DFT results

## Co2CuIn (space group P4/mmm)
PET-OMat-S (machine-learned potential) results
remark: doubtful: it relaxed to a cell whose proportions differ from the given one's by over 8%
V/N: 13.5 Å^3/atom

## In₂Sn₃Si₂ (space group P1)
r2SCAN results
V/N: 28.9 Å^3/atom

## ScCoGe (space group Pnma)
r2SCAN results
V/N: 15.4 Å^3/atom

## ScRh4ZnGa2 (space group P4/mmm)
r2SCAN results
V/N: 14.0 Å^3/atom

## BeHg₄Se₅ (space group I4̄), -0.8% biaxial strain parallel to (100)
SOGGA results
V/N: 25.5 Å^3/atom

## Ti₂Ag (space group I4/mmm)
OFR2 results
V/N: 16.8 Å^3/atom

## B₇P₂As₃Sb₂ (space group R3m)
r2SCAN results
V/N: 14.3 Å^3/atom

## Pb₂CdSnS₄ (space group R3̄m)
PET-OMAD-S (machine-learned potential) results
V/N: 23.6 Å^3/atom

## MgRuIn (space group Amm2), -2.4% biaxial strain in the (001) plane
r2SCAN+D3(BJ) results
V/N: 16.2 Å^3/atom

## Ca3Mn2O7 (space group I4/mmm)
r2SCAN+U results
V/N: 11.0 Å^3/atom
experiment: Ca3Mn2O7 (Cmcm): volume 11.21 Å³/atom (diffraction)

## In₄AsTe₃ (space group I4/mmm)
r2SCAN results
V/N: 28.3 Å^3/atom

## MgZnCdO₃ (space group P1)
MACE-MPA-0+D3(BJ) (machine-learned potential) results
V/N: 13.3 Å^3/atom

## L12 titanium trialuminide (space group Pm3̄m), +0.5% axial strain in the [110] direction
revTPSS results
V/N: 15.4 Å^3/atom

## TaIrRhZn (space group I-4m2), -0.75% uniaxial strain along [001]
HSE06 results
V/N: 14.6 Å^3/atom

## PuGeF₆ (space group R3̄m)
r2SCAN+U results
V/N: 20.9 Å^3/atom

## BaMo₃Se₃ (space group P6₃/m)
PET-OMAD-S (machine-learned potential) results
V/N: 21.9 Å^3/atom

## TlBa₄Mo₅O₂₀ (space group I4̄), NSP calculation
r2SCAN+U results
V/N: 16.3 Å^3/atom

## Zr₈CoNiGa₂ (space group P422)
r2SCAN results
V/N: 19.4 Å^3/atom

## ordered Mg₀.₁₂₅Hg₀.₈₇₅O (space group Cm)
SevenNet-l3i5 (machine-learned potential) results
V/N: 17.3 Å^3/atom

## iron distannide (FeSn₂) (space group Fddd)
r2SCAN results
V/N: 19.7 Å^3/atom
experiment: FeSn2 (I4/mcm): volume 18.92 Å³/atom (295 K, diffraction)

## Ba₅O(PO₄)₃ (space group P6₃/m)
r2SCAN results
V/N: 16.8 Å^3/atom

## Li₂MnSnSe₄ (space group I4̄), +3% biaxial strain parallel to (001)
r2SCAN results
V/N: 26.0 Å^3/atom

## Ru₂Si (space group Fm3̄m), under 8 GPa
CHGNet 0.3.0 (machine-learned potential) results
V/N: 14.7 Å^3/atom

## SrNiCuSi (space group P6₃mc)
MACE-MPA-0 (machine-learned potential) results
V/N: 19.4 Å^3/atom

## rock-salt TaC (space group Fm-3m)
BLYP results
V/N: 11.6 Å^3/atom
experiment: volume 11.04 Å³/atom (diffraction)

## Li₂CuPdO₄ (space group P2/m)
r2SCAN results
V/N: 9.5 Å^3/atom

## Ba₂HFI₂ (space group P4̄m2), superlattice, 1/1 stacking
r2SCAN results
V/N: 29.1 Å^3/atom

## Lu4Hf3O12 (space group P-1)
r2SCAN results
V/N: 12.6 Å^3/atom

## Rb3AgSi4 (space group Pmmn)
r2SCAN results
V/N: 32.2 Å^3/atom

## CrP₂Se₆ (space group R3), -1.5% biaxial strain parallel to (0001)
rev-vdW-DF2 results
V/N: 23.5 Å^3/atom

## MgSb3 (space group Pmm2)
r2SCAN+rVV10 results
V/N: 28.1 Å^3/atom

## Au₃In (space group Pmmn), -3% axial strain in the [001] direction
PET-MAD-S 1.6 (machine-learned potential) results
V/N: 18.6 Å^3/atom
experiment: unstrained Au3In (Pmmn): volume 17.98 Å³/atom (diffraction)